r2SCAN meta-GGA gives rhombohedral NaAlS$_2$ (space group R$\bar{3}$m) a density-of-states mass of the electrons of 1.02 mₑ, an electron mass in the lightest direction of 0.35 mₑ, an electron mass in the heaviest direction of 0.89 mₑ, an electrons' distance to the next band at their edge of 2.06 eV, a density-of-states mass of the holes of 5.91 mₑ and a hole mass in the lightest direction of 0.81 mₑ.
rVV10 gives a nanosheet of monoclinic Sc$_4$SeTe$_5$ (space group Cm) (2 layers) a cleavage energy of 0.38 J/m2.
r2SCAN meta-GGA predicts that tetragonal CoThN$_2$ (space group P4/mmm) has a density of 10.54 g/cm³, an energy above competing phases of 21 meV/atom, a cohesive energy of 6.12 eV/atom and a states at Fermi level of 0.55 per eV per atom.
PBEsol on HSE06 bands + SOC predicts that rhombohedral InAlN$_2$ (space group R$\bar{3}$m) (+1.12% shear strain between [1-100] and [0001]) has an electron mobility at 300 K (mean over directions) of 975.4 cm²/(V s) and a hole mobility at 300 K (mean over directions) of 78.21 cm²/(V s).
r²SCAN+rVV10 predicts that rhombohedral P$_4$O$_9$ (space group R$\bar{3}$c) has a density of 2.80 g/cm³, an energy above competing phases of 45 meV/atom and a cohesive energy of 5.09 eV/atom.
SevenNet-l3i5 (machine-learned potential) predicts that a neutral hafnium monovacancy (V$_\text{Hf}$) (16-fold site) in orthorhombic Hf$_3$Ni$_2$Si$_3$ (space group Cmcm) (48-atom cell, from the pure elements) has a formation energy of 3.22 eV.
PBE+D3(BJ) gives a nanosheet of monoclinic ZrSnS$_2$Se$_2$ (space group P2/m) (2 layers) a cleavage energy of 0.39 J/m2.
DFT (PBE) predicts that cubic Li$_2$MoO$_4$ (space group Fd$\bar{3}$m) has a computed band gap of 3.93 eV.
HSE06 hybrid DFT gives orthorhombic K$_3$AuSn$_4$ (space group Pmmn) a computed least direct gap of 0.89 eV.
GFN1-xTB (tight binding) gives trigonal GeSi$_3$C$_4$ (space group P3m1) (remark: without LO-TO splitting) a highest zone-center phonon frequency of 768 cm-1.
r2SCAN meta-GGA predicts that hexagonal VN (space group P6$_3$/mmc) has a formation energy of -1.25 eV/atom. In the lab, VN (face centred cubic, Fm-3m) shows a formation enthalpy of -218 kJ/mol, or -1.13 eV/atom.
r2SCAN meta-GGA gives La12Mn2Ag3Zn2 (space group Immm) a net magnetic moment of 0.00 μB/atom.
PET-OMAD-S (machine-learned potential) gives In (space group I4/mmm) (at 2 GPa) an elastic constant C44 of 13.45 GPa, a Poisson's ratio (Hill average) of 0.442, a longitudinal speed of sound in a polycrystal of 2.807 km/s, a transverse speed of sound in a polycrystal of 0.908 km/s and an elastic Debye temperature of 106.0 K. Experiment gives In (A6 (tetragonal), I4/mmm) at ambient pressure a longitudinal speed of sound of 2460 m/s and a transverse speed of sound of 710 m/s. Experiment gives In (I4/mmm) at ambient pressure a Poisson's ratio of 0.45 (cast) and a Debye temperature of 111 K (0 K, calorimetric, low-temperature limit). Experiment gives In (tetragonal, I4/mmm) at ambient pressure a C44 of 6.5 GPa (single crystal, 298 K, adiabatic).
DFT (PBEsol) gives trigonal In$_3$STe$_2$ (space group P$\bar{3}$m1) a formation energy of -0.32 eV/atom.
r²SCAN+rVV10 gives K2AuI (space group Fm-3m) a formation energy of -0.92 eV/atom.
SevenNet-0+D3(BJ) (machine-learned potential) predicts that 4H-SiC (+1.2% shear strain between [11-20] and [1-100]) has an energy relative to the unstrained cell of 0.559 meV/atom and a shear stress of 1.450 GPa.
HSE06 hybrid DFT gives Ca(IO3)2 (space group P-3) a computed band gap of 5.09 eV.
r²SCAN+D4 predicts that the (010) orthorhombic BN surface (space group Fmm2) has a surface ionization energy of 5.91 eV.
DFT (PBE) predicts that trigonal Ge$_3$SSe$_2$ (space group P$\bar{3}$m1) has a shear modulus (Hill average) of 44.91 GPa, a Young's modulus (Hill average) of 108.0 GPa, an elastic constant C11 of 116.4 GPa, an elastic constant C12 of 25.40 GPa, an elastic constant C13 of 39.77 GPa and an elastic constant C33 of 101.8 GPa.
PBEsol with the coupling to phonons predicts that o-MAX ScMo$_2$AlC$_2$ has a Sommerfeld coefficient γ of 8.56 mJ/(mol K²).
r²SCAN+U gives triclinic K$_4$MnMo$_3$O$_{12}$ (space group P1) a largest atomic moment of 4.15 μB, a magnetisation of 0.00 T and a lead of parallel spins over the best other order of -2 meV per magnetic atom.
DFT (PBE) predicts that monoclinic Li$_2$Mn$_3$V$_2$Cl$_{12}$ (space group C2/m) has a formation energy of -1.25 eV/atom.
DFT (PBEsol) gives a neutral indium monovacancy (V$_\text{In}$) in rhombohedral ScInN$_2$ (space group R$\bar{3}$m) (28-atom cell) a mean outward shift of the defect site's first shell of neighbours of 0.131 Å and a largest shift of a host atom of 0.131 Å.
DFT (PBEsol) gives rhombohedral RbLuF$_4$ (space group R$\bar{3}$m) (remark: doubtful) a hole mass (harmonic mean over directions) of 4.211 m_e.
HSE06 hybrid DFT gives orthorhombic LiBiNb$_2$O$_7$ (space group Aem2) a static dielectric constant of 29.1.
r2SCAN meta-GGA gives Al3PAs2 (space group P3m1) (-2% biaxial strain in the (10-10) plane) a hole mass (harmonic mean over directions) of 0.312 m_e.
DFT (PBE) gives monoclinic Sb$_2$O$_5$ (space group C2/c) a density of 6.34 g/cm³, an energy above competing phases of -62 meV/atom and a cohesive energy of 4.19 eV/atom. Measurements on Sb2O5 (C2/c) find a density of 6.7 g/cm³ and a cohesive energy of 4.2 eV per atom.
HSE06+D3 predicts that InPS4 (space group I-4) has a computed least direct gap of 3.69 eV and a density of 3.28 g/cm³. In experiments on it, the band gap is 3.44 eV and the density is 3.177 g/cm³ (tetragonal, calculated from X-ray cell).
r²SCAN+U gives tetragonal Cr$_2$OsO$_6$ (space group P4$_2$/mnm) a density of 7.11 g/cm³.
PET-OMAD-S (machine-learned potential) gives ε-TiH2 (space group I4/mmm) a lowest optical phonon at the zone centre (negative if imaginary) of 1154 cm⁻¹.
r²SCANh gives monoclinic KSeO$_2$F (space group Cc) a volume of 17.6 Å³/atom.
PET-MAD-S 1.6 (machine-learned potential) predicts that wurtzite ZnS (started as wurtzite) has a volume of 19.6 Å³/atom. In experiments on it, the volume is 19.81 Å³/atom (diffraction).